Simulation summary

chalcopyrite ZnSiSb2, CB electrons
functional: HSE06+SOC
highest power factor normalised by the relaxation time at 300 K: 22 ×10¹⁰ W/(m K² s)
highest power factor normalised by the relaxation time at 600 K: 68 ×10¹⁰ W/(m K² s)
highest power factor normalised by the relaxation time at 900 K: 120 ×10¹⁰ W/(m K² s)

Nb3CoC in Cmcm
functional: r²SCAN+SOC
cobalt orbital moment m_orb for S ∥ a: 0.063 μB
orbital magnetic moment of cobalt with spins along the b axis: 0.064 μB

BiTaO4 in I41/amd
functional: DFT-PBEsol
atomic volume: 16 Å³/atom
experimental value: BiTaO4 (Pnna): volume = 13.72 Å³/atom (diffraction)

magnesite (MgCO3) in R-3c, under uniaxial strain of -4.5% in the [1-100] direction
functional: DFT-r2SCAN
average lateral strain: 1.339 %

AuAl5S8 in F-43m
functional: DFT-r2SCAN
B0: 96 GPa

AgScS2 in C2/m
functional: DFT-r2SCAN
rate of change of the band gap with pressure: -65.2 meV/GPa
calculated V(dE_g/dV): 3.34 eV
calculated direct-gap volume deformation potential aV: 0.52 eV
bulk modulus (K): 51.3 GPa

Sc12Fe6Ga in Im-3
functional: DFT-r2SCAN
EFG Vzz (Sc): -2.92 ×10²¹ V/m²
ηQ(Sc): 0.03
Sc quadrupolar coupling constant CQ (absolute value): 15.6 MHz
frequency of the uppermost Sc NQR line: 3.33 MHz
EFG Vzz (Fe): -5.38 ×10²¹ V/m²
ηQ(Fe): 0.42

Ge3TeSe2(11-20) in P3m1, Ge3TeSe2 termination above Ge3TeSe2, from the bulk band edges
functional: DFT-HSE06
VBM depth below vacuum: 4.7 eV

orthorhombic perovskite AgNbO3 in Pbcm, r²SCAN-relaxed geometry
functional: DFT-HSE06
calculated electronic band gap: 3.2 eV
experimental value: band gap = 2.8 eV (polycrystal, UV-vis absorption)

Sc3Mn2Ga6 in Pnma
functional: DFT-r2SCAN
magnetization M: 0.0 μB per atom

BaCu3Al2 in Cmcm
functional: DFT-r2SCAN
formation energy: -0.3 eV per atom

Cs5RbIn2Bi2As2 in C2/m
functional: r²SCAN+rVV10
magnetization M: 0.0 μB per atom

SrAm2(PO4)2 in R-3m
functional: DFT-r2SCAN
nearest-neighbour bond length d(P–O): 1.53 Å
nearest-neighbour bond length d(Am–O): 2.48 Å
nearest-neighbour bond length d(Sr–O): 2.58 Å

MgTi2CoIr2Al2 in P-4m2
functional: DFT-r2SCAN
EFG Vzz (Mg): 0.22 ×10²¹ V/m²
ηQ(Mg): 0.00
Mg quadrupolar coupling constant CQ (absolute value): 1.04 MHz
frequency of the uppermost Mg NQR line: 0.312 MHz
EFG Vzz (Ti): -1.26 ×10²¹ V/m²
ηQ(Ti): 0.76

B2AsN in P-4m2, (001) in-plane biaxial strain of +1.5%, no out-of-plane cell relaxation
functional: DFT-r2SCAN
frequency of the lowest Γ-point optical mode (negative values denote imaginary frequencies): 313.2 cm-1

InGeSe3 in P-31m
functional: r²SCAN and r²SCAN+rVV10
total (electronic + ionic) dielectric constant: 14

Ag2TeS3 in Cc
functional: DFT-r2SCAN
total (electronic + ionic) dielectric constant: 12

sulvanite-type Cu3TaTe4
functional: r²SCAN+rVV10
Te 5p PDOS per atom integrated over occupied states: 4.4
mean energy of the filled tellurium 5p states measured from the valence band edge: -3.01 eV

Co3In2Sn2 in Immm
functional: PBEsol+DMFT at 600 K with a fixed double counting
magnetic-ion character at the poorer band edge in DMFT, set to 0 if gapless or if a wide band determines the gap: 0.00 %

Ba2Bi in P4/nmm
functional: r²SCAN+rVV10
EFG Vzz (Bi): 1.18 ×10²¹ V/m²
ηQ(Bi): 0.00
Bi quadrupolar coupling constant CQ (absolute value): 12.0 MHz
frequency of the uppermost Bi NQR line: 2.00 MHz

Ti4O3N in Pm-3m
functional: DFT-r2SCAN
Im ε_inter at ħω = 0.5 eV: 80
Im ε_inter at ħω = 0.75 eV: 44
Im ε_inter at ħω = 1 eV: 37
Im ε_inter at ħω = 1.25 eV: 19
Im ε_inter at ħω = 1.5 eV: 14
Im ε_inter at ħω = 2 eV: 8.1

ZrTi2Sb in Cmcm
functional: DFT-r2SCAN
spin polarization of the current (negative for minority spin): 0.00 %
min. plasma freq. over all directions: 1.86 eV
largest plasma energy ħω_p along any direction: 3.59 eV
resistivity–mean free path product: 20.3 10⁻¹⁶ Ω m²
ρ0λ along the optimal transport axis: 15.8 10⁻¹⁶ Ω m²
resistivity times electron mean free path along the axis where the product is largest: 47.1 10⁻¹⁶ Ω m²

Sc4CoPd in C2/c
functional: DFT-r2SCAN
DOS(EF): 0.78 per eV per atom

CdZn5S5Se in Cm, neutral missing Zn atom (V_Zn) (site 1 of 5), 36 atoms per supercell
functional: DFT-HSE06
calculated max. energy gap near EF: 2.566 eV
calculated E_LUMO − E_HOMO: 0.000 eV

Y2HfAu6 in C2/m
functional: DFT-r2SCAN
Im ε_inter at ħω = 0.5 eV: 82
Im ε_inter at ħω = 0.75 eV: 49
Im ε_inter at ħω = 1 eV: 30
Im ε_inter at ħω = 1.25 eV: 21
Im ε_inter at ħω = 1.5 eV: 15
Im ε_inter at ħω = 2 eV: 17

SrGaNpO6 in P-31c
functional: DFT-r2SCAN
O quadrupolar coupling constant CQ (absolute value): 1.80 MHz
frequency of the uppermost O NQR line: 0.486 MHz

xenotime-type LuAsO4
functional: DFT-r2SCAN
B0: 151 GPa

As2Se2S in R-3m
functional: r²SCAN+SOC
remark: The undoped crystal's own electrons and holes change the coefficient by 10 μV/K or more up to 10¹⁸ per cm³ at 600 K and up to 10¹⁹ at 900 K, and the second set's often at heavier doping and lower temperature too. Those values hang on the gap, and on giving electrons and holes the same relaxation time. r2SCAN usually makes a gap too narrow. HSE06 gives these bands a gap of 0.80 eV
number density of carriers of each sign without doping at 300 K: 1.1e+14 per cm³
number density of carriers of each sign without doping at 600 K: 1.4e+17 per cm³
number density of carriers of each sign without doping at 900 K: 2.5e+18 per cm³

InGa3P3Sb in P3m1
functional: SOGGA
G_Hill: 35.02 GPa
Young's modulus E in the Hill approximation: 89.81 GPa
elastic constant C11: 115.8 GPa
elastic constant C12: 51.41 GPa
elastic constant C13: 33.91 GPa
elastic constant C33: 149.4 GPa

In2HfSe3 in P21/m
functional: r²SCAN+rVV10 shifted to the HSE06 gap
calculated absorption onset relative to the band gap: 0.56 eV
photon energy at which the direct absorption coefficient reaches 10 μm⁻¹: 1.77 eV
589 nm absorption coefficient due to k-conserving transitions: 27 per μm
ideal solar cell efficiency for a 0.5 μm thick absorber with direct absorption only: 0.5 %

Co(SO4)2 in C2/m
functional: r²SCAN+U+rVV10
electron density-of-states effective mass: 11 m0
conduction band effective density of states Nc at 300 K: 9.2e+20 per cm³
energy offset of the next same-spin conduction band: 0.32 eV
mh: 12 m0
hole density-of-states effective mass: 10 m0
Nv at 300 K: 8.5e+20 per cm³

CaGa2P2 in P63/mmc, missing Ga atom (V_Ga), Δμ at the growth limit of lowest defect ΔHf
functional: r²SCAN with HSE06 band edges
remark: further charges may be stable
defect formation energy of the -3 charge state for EF at the valence band edge: 2.33 eV